DFT results

| compound | symmetry | case | experiment | method | remark | result |
|---|---|---|---|---|---|---|
| Ti4Au3Al2 | C2/m | - | - | r2SCAN meta-GGA | - | ΔE_hull 87 meV atom⁻¹; cohesive energy Ec 4.46 eV per atom; electronic density of states at the Fermi level N(EF) 0.55 per eV per atom; γ_band 11.70 mJ/(mol K²); calculated density 9.32 g/cm^3; SOC-corrected formation energy -0.463 eV per atom |
| Sr2Pd6AlP | R-3m | - | - | r2SCAN meta-GGA | - | ΔE_hull 64 meV atom⁻¹; cohesive energy Ec 4.28 eV per atom; electronic density of states at the Fermi level N(EF) 0.07 per eV per atom; γ_band 1.8 mJ/(mol K²); calculated density 7.12 g/cm^3 |
| Sc8CO3N4 | R-3m | - | - | r2SCAN meta-GGA | - | ΔE_hull 7 meV atom⁻¹; cohesive energy Ec 6.71 eV per atom; electronic density of states at the Fermi level N(EF) 0.17 per eV per atom; γ_band 6.6 mJ/(mol K²); calculated density 4.34 g/cm^3 |
| Ta2FeGa3 | P6_3/mmc | - | - | r2SCAN meta-GGA | - | ΔE_hull 0.0 meV atom⁻¹; cohesive energy Ec 5.11 eV per atom; electronic density of states at the Fermi level N(EF) 0.29 per eV per atom; γ_band 4.14 mJ/(mol K²); calculated density 11.88 g/cm^3; SOC-corrected formation energy -0.262 eV per atom |
| Cu3AsSe4 | I-42m | - | standard entropy 325 J/(mol K) (298 K, EMF) | r2SCAN meta-GGA | - | vibrational entropy at 50 K 43.2 J/(mol K); vibrational entropy at 100 K 117.6 J/(mol K); vibrational entropy at 200 K 230.4 J/(mol K); vibrational entropy at 298 K 304.8 J/(mol K); vibrational entropy at 600 K 440.8 J/(mol K); vibrational entropy at 1000 K 542.4 J/(mol K) |
| Ba2AgAl3 | Cm | - | - | r2SCAN meta-GGA | - | ΔE_hull 46 meV atom⁻¹; cohesive energy Ec 3.21 eV per atom; electronic density of states at the Fermi level N(EF) 0.59 per eV per atom; γ_band 8.34 mJ/(mol K²); calculated density 4.38 g/cm^3 |
| NiIrZn | C2/m | - | - | r2SCAN meta-GGA | - | ΔE_hull 22 meV atom⁻¹; cohesive energy Ec 4.57 eV per atom; electronic density of states at the Fermi level N(EF) 0.59 per eV per atom; γ_band 4.17 mJ/(mol K²); calculated density 13.83 g/cm^3; SOC-corrected formation energy -0.162 eV per atom |
| NaZnAs | P4/nmm | - | - | r2SCAN meta-GGA | - | vibrational entropy at 50 K 12.0 J/(mol K); vibrational entropy at 100 K 39.6 J/(mol K); vibrational entropy at 200 K 82.8 J/(mol K); vibrational entropy at 298 K 110.7 J/(mol K); vibrational entropy at 600 K 162.0 J/(mol K); vibrational entropy at 1000 K 199.8 J/(mol K) |
| Ba2SrSiO | P4/mmm | - | - | r²SCAN+rVV10 | - | ΔE_hull 78 meV atom⁻¹; cohesive energy Ec 4.23 eV per atom; electronic density of states at the Fermi level N(EF) 0.018 per eV per atom; γ_band 0.20 mJ/(mol K²); calculated density 4.69 g/cm^3 |
| YNi2Al3 | Cmcm | - | - | r2SCAN meta-GGA | - | ΔE_hull 45 meV atom⁻¹; cohesive energy Ec 4.67 eV per atom; electronic density of states at the Fermi level N(EF) 0.42 per eV per atom; γ_band 6.00 mJ/(mol K²); calculated density 4.99 g/cm^3 |
| Ca4MgTe5 | R-3m | - | - | r²SCAN+rVV10 | - | vibrational entropy at 50 K 56 J/(mol K); vibrational entropy at 100 K 158 J/(mol K); vibrational entropy at 200 K 305 J/(mol K); vibrational entropy at 298 K 399 J/(mol K); vibrational entropy at 600 K 570 J/(mol K); vibrational entropy at 1000 K 697 J/(mol K) |
| Ti6MnP2 | P-62m | - | - | r2SCAN meta-GGA | - | ΔE_hull 84 meV atom⁻¹; cohesive energy Ec 4.98 eV per atom; electronic density of states at the Fermi level N(EF) 0.58 per eV per atom; γ_band 12.24 mJ/(mol K²); calculated density 4.98 g/cm^3 |
| Ta7V | Pmmm | - | - | PBEsol+DMFT | - | Sommerfeld coefficient γ 29.008 mJ/(mol K²) |
| a-Si0.7N0.13O0.09H0.08 (mass density 2.172 g cm⁻³) | - | - | - | r²SCAN+rVV10 | a learned potential made the glass | vibrational entropy (300 K) 2.04 k_B per atom; zero-point energy (ZPE) 85.2 meV atom⁻¹ |
| Hf3NiGe2 | Pnma | (001) surface, 10.2 Å film | - | PBEsol+DMFT | - | Sommerfeld coefficient γ 10.218 mJ/(mol K²) |
| ScIrGe | Pnma | element: Ge | - | a learned potential, harmonic, on a structure that the potential relaxed and DFT didn't | - | upper edge divided by lower edge of the lowest-frequency gap in the phonon spectrum computed with a machine-learning force field (1 without a gap) 1; MLIP zero-point energy E_ZPE 34.4 meV atom⁻¹; vibrational entropy at 298 K from a machine-learning potential 93.0 J/(mol K); average vibrational frequency of Ge from a machine-learning potential 213 cm^-1; rms displacement of Ge along one axis at 298 K from a machine-learned potential 0.066 angstrom |
| LaNiO3 | R-3c | - | Sommerfeld coefficient 11.7 mJ/(mol K²) (on a single crystal), density 7.219 g/cm³ (rhombohedral) | r²SCAN+U | - | ΔE_hull 0.0 meV atom⁻¹; electronic density of states at the Fermi level N(EF) 0.13 per eV per atom; γ_band 1.55 mJ/(mol K²); calculated density 7.16 g/cm^3 |
| Y2CoGe3 | Cm | - | - | r2SCAN meta-GGA | - | ΔE_hull 120 meV atom⁻¹; cohesive energy Ec 4.72 eV per atom; electronic density of states at the Fermi level N(EF) 0.49 per eV per atom; γ_band 6.96 mJ/(mol K²); calculated density 6.58 g/cm^3 |
| Mn3Pt | P-4m2 | - | - | r2SCAN meta-GGA | - | heat capacity at 50 K and constant volume 26.4 J/(mol K); heat capacity at 100 K and constant volume 63.2 J/(mol K); heat capacity at 200 K and constant volume 88.0 J/(mol K); heat capacity at 298 K and constant volume 94.0 J/(mol K); heat capacity at 600 K and constant volume 98.4 J/(mol K); heat capacity at 1000 K and constant volume 99.2 J/(mol K) |
| a-Hf0.6La0.4O1.8 | - | - | - | r²SCAN+rVV10 | a learned potential made the glass | vibrational entropy (300 K) 2.74 k_B per atom; zero-point energy (ZPE) 60.2 meV atom⁻¹ |
| VFeCoRu | Pmmm | - | - | r2SCAN meta-GGA | - | ΔE_hull 137 meV atom⁻¹; cohesive energy Ec 5.23 eV per atom; electronic density of states at the Fermi level N(EF) 0.62 per eV per atom; γ_band 5.80 mJ/(mol K²); calculated density 8.81 g/cm^3 |
| CuMn3Sn2S8 | R3m | - | - | r2SCAN meta-GGA | - | ΔE_hull 57 meV atom⁻¹; cohesive energy Ec 3.81 eV per atom; electronic density of states at the Fermi level N(EF) 0.34 per eV per atom; γ_band 11.1 mJ/(mol K²); calculated density 4.26 g/cm^3; SOC-corrected formation energy -0.687 eV per atom |
| SrMn5As3 | Cmcm | - | - | r2SCAN meta-GGA | - | ΔE_hull 97 meV atom⁻¹; cohesive energy Ec 3.49 eV per atom; electronic density of states at the Fermi level N(EF) 0.49 per eV per atom; γ_band 10.26 mJ/(mol K²); calculated density 5.97 g/cm^3 |
| Y8Ge3BiTe4 | R-3m | - | - | r²SCAN+rVV10 | - | ΔE_hull 3 meV atom⁻¹; cohesive energy Ec 5.15 eV per atom; electronic density of states at the Fermi level N(EF) 0.17 per eV per atom; γ_band 6.2 mJ/(mol K²); calculated density 6.08 g/cm^3; SOC-corrected formation energy -1.421 eV per atom |